First-principles data

With DFT (r2SCAN), we obtain for hexagonal Ti3CdN2 [P63/mmc, no. 194] a computed E_gap of 0.00 eV.
Calculations on monoclinic AlPd2Mg8 [C2/m, no. 12] with DFT (r2SCAN) yield a computed E_gap of 0.00 eV.
Calculations on tetragonal Sc8TeO3 [I4mm, no. 107] with DFT (r2SCAN) yield a computed E_gap of 0.00 eV.
With HSE06+D3(BJ), we obtain for monoclinic C4H10Se [P21, no. 4] (at 2 GPa) (remark: doubtful: the cell isn't fully relaxed) a computed E_gap of 4.51 eV.
With DFT (PBEsol), we obtain for the (110) surface plane of tetragonal BiGaPt2Hf2 [I-42d, no. 122] (6.7 Å film) a computed E_gap of 0.00 eV.
With hybrid DFT (HSE06), we obtain for rhombohedral Pb3Mn2Se2Te3 [R3m, no. 160] (remark: not the ground state) a computed E_gap of 0.77 eV.
Calculations on rhombohedral Al4CoRu2 [R-3m, no. 166] (-2% uniaxial strain along [11-20]) with SOGGA yield a computed E_gap of 0.00 eV.
With DFT (LDA), we obtain for Zr3S2Se2Te2 [P-3m1] (+1% biaxial strain in the (0001) plane) a computed E_gap of 0.00 eV.
With r2SCAN+rVV10, we obtain for monoclinic C2N3S3 [P21/c, no. 14] a computed E_gap of 0.76 eV.
With hybrid DFT (HSE06), we obtain for La3Ga2Se7 [P3] a computed E_gap of 2.17 eV.
Calculations on InAl2P2As [P3m1] (+1.5% biaxial strain in the (10-10) plane) with DFT (LDA) yield a computed E_gap of 0.56 eV.
In experiments on MgSiN2 (wurtzite-type superstructure, orthorhombic, Pna21), the band gap is 5.6 eV (powder, X-ray absorption and emission spectroscopy). Calculations on chalcopyrite MgSiN2 with HSE06@PBE yield a computed E_gap of 4.78 eV.
With hybrid DFT (HSE06), we obtain for monoclinic AlY2SiO5N [C2, no. 5] a computed E_gap of 5.58 eV.
With DFT (PBEsol), we obtain for orthorhombic Ni6TiHf4Mg [Imm2, no. 44] (+1% biaxial strain in the (001) plane, other dimensions held) a computed E_gap of 0.00 eV.
With DFT (r2SCAN), we obtain for CaLa3Sn12 [P4/mmm] a computed E_gap of 0.00 eV.
With DFT (r2SCAN), we obtain for Be5Fe [F-43m] (spins ferromagnetic) a computed E_gap of 0.00 eV.
With hybrid DFT (HSE06), we obtain for Bi2Po2Se [R-3m] a computed E_gap of 0.25 eV.
With DFT (r2SCAN), we obtain for rhombohedral TlSO3Cl [R-3m, no. 166] a computed E_gap of 4.28 eV.
Calculations on hexagonal Ru3Zr3Ge2Si [P-62m, no. 189] with DFT (r2SCAN) yield a computed E_gap of 0.00 eV.
With PBEsol+DMFT, we obtain for NbFe4Co [F-43m] a computed E_gap of 0.00 eV.
With DFT (r2SCAN), we obtain for monoclinic Ru3Mo2W3 [Pm, no. 6] (at 20 GPa) a computed E_gap of 0.00 eV.
Calculations on orthorhombic Ru6NbSi5 [Cmmm, no. 65] with mBEEF yield a computed E_gap of 0.00 eV.
In the lab, Co2Ge (P63/mmc) shows a band gap of 0 eV (hexagonal, metallic, no gap). Calculations on hexagonal Co2Ge [P63/mmc, no. 194] with DFT (r2SCAN) yield a computed E_gap of 0.00 eV.
With hybrid DFT (HSE06), we obtain for orthorhombic Sn2Pb4Sb2O13 [Imm2, no. 44] a computed E_gap of 2.35 eV.